When Pb substituting for Nb (site 3 of 3) in NbSe2 (P-6m2) (1 in 12) is calculated with GFN1-xTB (tight binding) (remark: doubtful: it relaxed to a cell whose proportions differ from the given one's by over 8%), the DOS near E_F (about ±0.4 eV) is 1.061 states/eV per atom.

When NiTe (R-3m) is calculated with r²SCAN+D3(BJ), the mean atomic volume is 20.9 Å³/atom. In the lab, NiTe (P63/mmc) shows a volume of 18.15 Å³/atom (diffraction).

When a zirconium vacancy in Zr3SiO8 (I-42m, No. 121) (Wyckoff position 4d (0, 0.5, 0.25)) is calculated with r²SCAN with HSE06 band edges (remark: further charges may be stable), the ZPL energy for electron capture by the -1 charge state is 3.76 eV, the Franck-Condon shift d_FC for capture of an electron by a center of charge -1 is 3.69 eV, the avg. phonon energy (e⁻ capture at q = -1) is 21 meV, the lower limit of the Huang-Rhys parameter for electron capture at q = -1 is 175.6 and the classical ΔE_b for nonradiative electron capture at charge -1 is 0.00 eV.

When Hf8Ti24N32Cl (Amm2, No. 38) (NSP calculation) is calculated with r²SCAN, the mean atomic volume is 10.3 Å³/atom.

We ran r²SCAN+rVV10 on P63/mmc C(0001) on P-62m SrAs(10-10) (remark: this method failed a lab check: work of separation) and found that its work of separation per unit area is 0.524 J/m².

We ran r²SCAN+rVV10 on CsRbMoSe4 (P21/m) and found that its effective mass of electrons along the crystallographic b axis is 1.1 m₀, its effective mass of electrons at an angle of 2° to the normal of the ab plane is 5.0 m₀ and its electron m* at 2° relative to the a axis is 7.5 m₀.

We ran r²SCAN on Ba3Al11 (Immm, No. 71) and found that its imaginary part of the dielectric constant due to interband transitions at 0.5 eV is 81, its imaginary part of the dielectric constant due to interband transitions at 0.75 eV is 51, its imaginary part of the dielectric constant due to interband transitions at 1 eV is 35, its imaginary part of the dielectric constant due to interband transitions at 1.25 eV is 34, its imaginary part of the dielectric constant due to interband transitions at 1.5 eV is 29 and its imaginary part of the dielectric constant due to interband transitions at 2 eV is 28.

We ran r²SCAN on InAlO2 (R-3m) (at 600 K) (remark: These force constants put the top of the spectrum at 704 cm⁻¹, where frozen waves give 798, so the fit is doubtful) and found that its median MFP of heat-carrying phonons is 17 nm, its median group velocity of heat-carrying phonons is 4.2 km s⁻¹ and its median relaxation time of heat-carrying phonons is 4.1 ps.

When interstitial B in alpha-B (R-3m) (in the growth that favours it most) is calculated with r²SCAN with HSE06 band edges (remark: further charges may be stable), the formation energy (charge +3, Fermi level at VBM) is 3.48 eV and the formation energy (charge +2, Fermi level at VBM) is 3.12 eV.

When Hf2TaWSi2 (Pmn2_1, No. 31) (2/2 superlattice) is calculated with r²SCAN+rVV10, the mean atomic volume is 16.8 Å³/atom.

When the (001) facet of YMoC2 (Pnma, No. 62) (C termination above Mo) is calculated with r²SCAN, the E_surf is 1.77 J/m².

We ran r²SCAN+rVV10 on Rb3K2NaI6 (C2/m, No. 12) and found that its energy above the ground-state hull is 11 meV/atom, its cohesion energy is 2.84 eV/atom, its theoretical density is 3.53 g/cm³ and its formation energy with SOC is -1.639 eV/atom.